Simulation summary

When Hg2 Nb2 O6 Se1 in C2, #5 is calculated with r2SCAN, the volume is 14.8 Å^3/atom. We ran r2SCAN on the (11-20) face of B4 MgSe (t_film = 8.4 Å) and found that its surface ionization potential (IP) is 6.67 eV. We ran PBEsol with the coupling to phonons on Ca1 Rh2 Sn1 in Fm-3m, #225 and found that its γ is 2.34 mJ/(mol K²). When cubic diamond (C) ((001) biaxial strain, ε = +0.8%) is calculated with PBEsol, the computed energy gap is 3.74 eV. In experiments on unstrained C (diamond, Fd-3m), the band gap is 5.4 eV (300 K). When zinc-blende SiGe is calculated with B3LYP, the computed minimum direct energy gap is 3.012 eV. We ran r2SCAN on Pd2AgH2 in I4/mmm and found that its density is 10.32 g/cm3, its formation energy with respect to competing phases is 24 meV atom⁻¹, its atomisation energy per atom is 3.22 eV per atom and its density of states at the Fermi energy is 0.17 per eV per atom. We ran PBE on IrCu in P-6m2 and found that its minimum optical phonon frequency ω_min at the Γ point (imaginary modes negative) is 98.66 cm-1. When CeTh7 in Fm-3m is calculated with r2SCAN, the bulk modulus B0 is 49 GPa. We ran r2SCAN on Al1 Cs1 S2 in P-43m, #215 and found that its density is 2.49 g/cm3, its formation energy with respect to competing phases is 165 meV atom⁻¹ and its atomisation energy per atom is 3.94 eV per atom. We ran r2SCAN on Cl3 Ge1 in R-3, #148 and found that its r2SCAN high-frequency relative permittivity is 2.72. We ran PBEsol on wurtzite ZnSe in P63mc, #186 (remark: without LO-TO splitting) and found that its highest-frequency Γ mode without LO–TO splitting is 214 cm-1. In the lab, ZnSe (zincblende, F-43m) shows a highest zone-centre phonon of 207 cm⁻¹ (Raman scattering). When Ba3 Na1 O6 Sb1 in R-3c, #167 is calculated with r2SCAN, the effective mass of electrons is 0.46 m_e. When Au1 Co1 Sn2 in P3m1, #156 ((0001) biaxial strain, ε = +1%) is calculated with r2SCAN, the volume is 19.6 Å^3/atom. We ran PBE-D3 on GeMe2(NH2)2, 120 °C and found that its transition-state (TS) energy for the reaction on oxide is 0.09 eV, its reaction energy on the oxide surface is -0.61 eV and its log₁₀(selectivity for oxide) is 8.38. When Cd1 Se2 Zn1 in R3m, #160 is calculated with r2SCAN+rVV10 with independent particles and r2SCAN+rVV10's gap, the electronic contribution to the relative permittivity at the independent-particle level is 6.78 and the difference in optical absorption threshold between polarizations is 0.18 eV. We ran PBEsol on GaAlN2 in P4/mmm (-1% uniaxial strain along [001]) and found that its computed minimum direct energy gap is 2.146 eV. When delta-TiH2 in Fm-3m (-3% biaxial strain in the (001) plane) is calculated with MACE-MPA-0 (machine-learned potential), the strain energy per atom is 8.214 meV atom⁻¹ and the avg. in-plane stress (+ = tension) is -6.356 GPa. We ran GLLB-SC on tetragonal perovskite PbTiO3 (uniaxial strain ε = +3% along [110]) and found that its mh* (harmonic average over directions) is 0.679 m_e. We ran PBEsol+D3 on zinc-blende AlAs in F-43m, #216 (uniaxial strain ε = -1.2% along [110]) and found that its mh* (harmonic average over directions) is 0.245 m_e. We ran r2SCAN+rVV10 on Cl1 Eu1 H1 O1 in P3m1, #156 and found that its maximum local magnetic moment is 6.71 μB, its magnetic polarization J is 1.18 T and its lowest energy among non-FM spin configurations, referenced to FM is 3 meV per magnetic atom. When the (001) face of Hf1 O4 Ti1 in P2/c, #13 (t_film = 7.7 Å) is calculated with PET-MAD-S 1.6 (machine-learned potential), the surface formation energy is 1.32 J/m^2. When the neutral Br self-interstitial (Br_i) in Br2 In1 K1 in P-3m1, #164 (36 atoms per supercell, pure elements as reference) is calculated with PET-OMat-S (machine-learned potential), the formation energy is -0.45 eV. When the (010) face of Pb6 S5 Se1 in C2/m, #12 (t_film = 19.2 Å) is calculated with PBE, the surface formation energy is 0.37 J/m^2. When hexagonal La2O2S (at p = 2 GPa) is calculated with PBE, the volume is 19.7 Å^3/atom. When La2O2S (P-3m1) at ambient pressure is measured, the volume is 19.70 Å³/atom (diffraction). When WC-type NbN is calculated with PBEsol, the minimum optical phonon frequency ω_min at the Γ point (imaginary modes negative) is 524.3 cm-1. We ran PBE on Ge2 Si1 in I41/amd, #141 ((001) biaxial strain, ε = +3%) and found that its strain energy per atom is 15.96 meV atom⁻¹ and its avg. in-plane stress (+ = tension) is 3.578 GPa. When rock-salt SrS in Fm-3m, #225 is calculated with PBE, the volume is 27.9 Å^3/atom. As measured, SrS (Fm-3m) has a volume of 27.14 Å³/atom (diffraction). When B6 Ta1 V2 in P6/mmm, #191 is calculated with r2SCAN, the density is 7.81 g/cm3, the atomisation energy per atom is 6.79 eV per atom and the density of states at the Fermi energy is 0.36 per eV per atom. We ran r2SCAN+rVV10 on Zn2AlSbSe2 in P3m1 and found that its volume is 24.8 Å^3/atom. We ran r2SCAN+rVV10 on TlTcO4 in I41/a and found that its computed band gap volume deformation potential is 6.96 eV, its band gap pressure coefficient is -235.6 meV per GPa and its computed volume deformation potential of the minimum direct band gap is 6.61 eV. When Li1 S2 Sb1 in C2/c, #15 is calculated with r2SCAN, the density is 3.71 g/cm3 and the atomisation energy per atom is 3.28 eV per atom. We ran r2SCAN on Ag2 Mg1 O4 in I41/a, #88 and found that its volume is 11.4 Å^3/atom.